DFT results

Crystal	Space group	System	Method	Remark	Result	expt.
BaO2	P21/c	-	r²SCAN shifted to the HSE06 gap	-	long-wavelength refractive index 1.81; ε_inf 3.27; index of refraction at 589 nm 1.84; static electronic birefringence 0.121; optical anisotropy Δn (589 nm) 0.127; constringence 38	BaO2 (I4/mmm): refractive index 1.775 (at 589 nm, middle principal value)
PtRhTa2	I4/mmm	-	DFT (r2SCAN)	-	L* 81; a* (CIELAB colour) -4; CIE 1976 b* coordinate 3; C* value in CIELAB color space 5	-
Ga2In3Ca2	C2/m	-	DFT (r2SCAN)	-	In 5s electron count per atom (filled states) 1.2; occupied In 5s band center relative to the Fermi level -5.27 eV; In 5p electron count per atom (filled states) 2.2; occupied In 5p band center relative to the Fermi level -2.83 eV; Ga 4s electron count per atom (filled states) 1.2; occupied Ga 4s band center relative to the Fermi level -6.42 eV	-
InPt2Sc	-	(110) slab, about 7 Å thick, with Cd for the outermost In	HSE12s+SOC	-	DOS within ~0.2 eV of EF 0.336 states/eV per atom	-
Fr2NaScBr6	Fm-3m	-	r²SCAN+rVV10	-	volume per atom 33.6 A^3/atom	-
NbC(100)–1L-MoSSe (S side down) interface	-	-	r²SCAN+rVV10 with HSE06 band edges	this method failed a lab check: a barrier's change between two contacts, against spectra	φBn 0.191 eV; φBp 1.756 eV	-
Co4RuSi5	Cmmm	-	LDA (VWN)	-	DOS within ~0.2 eV of EF 0.731 states/eV per atom; electron spin polarization in an energy window around EF -17.03 %; largest local magnetic moment (spin contribution) 0.335 Bohr magnetons	-
Ca2MgTeO6	P21/c	-	DFT (r2SCAN)	-	44 component of the elastic stiffness tensor in Voigt notation 104 GPa; 55 component of the elastic stiffness tensor in Voigt notation 87.8 GPa; 66 component of the elastic stiffness tensor in Voigt notation 71.0 GPa; 15 component of the elastic stiffness tensor in Voigt notation 3.2 GPa; 25 component of the elastic stiffness tensor in Voigt notation -2.9 GPa; 35 component of the elastic stiffness tensor in Voigt notation 4.1 GPa	-
CsGeAt3	R3m	-	hybrid DFT (HSE06)	-	theoretical minimum direct band gap 0.85 eV; theoretical band gap with SOC 0.32 eV; theoretical SOC-corrected minimum direct gap 0.33 eV	-
I4/mmm Ba2ZrS4(001) grown on Pna21 MgGeN2(100)	-	-	r²SCAN+rVV10 with HSE06 band edges	-	valence band step from MgGeN2 to Ba2ZrS4 -0.10 eV; conduction band step from MgGeN2 to Ba2ZrS4 -2.91 eV	-
ZnMgGeSe2S2	C2	-	SevenNet-l3i5 (machine-learned potential)	-	Voigt–Reuss–Hill shear modulus 17.76 GPa; Hill Young's modulus EH 45.63 GPa; Γ-point frequency of the computational cell's topmost phonon branch 337.2 1/cm; alloy formation enthalpy from the I-4 parent compounds MgZnGeS4 and MgZnGeSe4 6.827 meV/atom; isotropic Poisson ratio (VRH) 0.284; isotropic aggregate VP 3.950 km/s	-
LaYO4	Cm	hole transport	HSE06+SOC	-	thermoelectric power (TEP) at 900 K with doping of 1e+18 per cubic centimetre 854 μV/K; thermoelectric power (TEP) at 900 K with doping of 1e+19 per cubic centimetre 656 μV/K; thermoelectric power (TEP) at 900 K with doping of 1e+20 per cubic centimetre 458 μV/K; thermoelectric power (TEP) at 900 K with doping of 1e+21 per cubic centimetre 261 μV/K	-
Ti5Si4	P41212	neutral Si vacancy, site 8b at 0.14 0.79 0.92, Si-rich	DFT (r2SCAN)	-	ΔEf without atomic relaxation 3.52 eV; change in total magnetic moment 0.0 Bohr magnetons	-
Ti5ZrS8	Cmmm	-1.5% uniaxial strain along [001]	DFT-PBEsol	-	DOS within ~0.4 eV of EF 0.671 states/eV per atom; σ (uniaxial, tension positive) -2.117 GPa	-
NiCo4	R-3m	-	DFT (r2SCAN)	-	maximum atomic magnetic moment μ_max 1.93 Bohr magnetons; magnetization 1.73 T; magnitude of the spin polarization at the Fermi level 47 %; magnetic energy difference ΔE = E_other − EFM (lowest-energy other order) 60 meV per magnetic atom	Ni0.2Co0.8 (alloy, hcp, P63/mmc): saturation magnetisation 1.635 T
ScCo2	P63/mmc	-	DFT (r2SCAN)	-	volume per atom 13.8 A^3/atom	ScCo2 (Fd-3m): volume 13.63 Å³/atom (diffraction)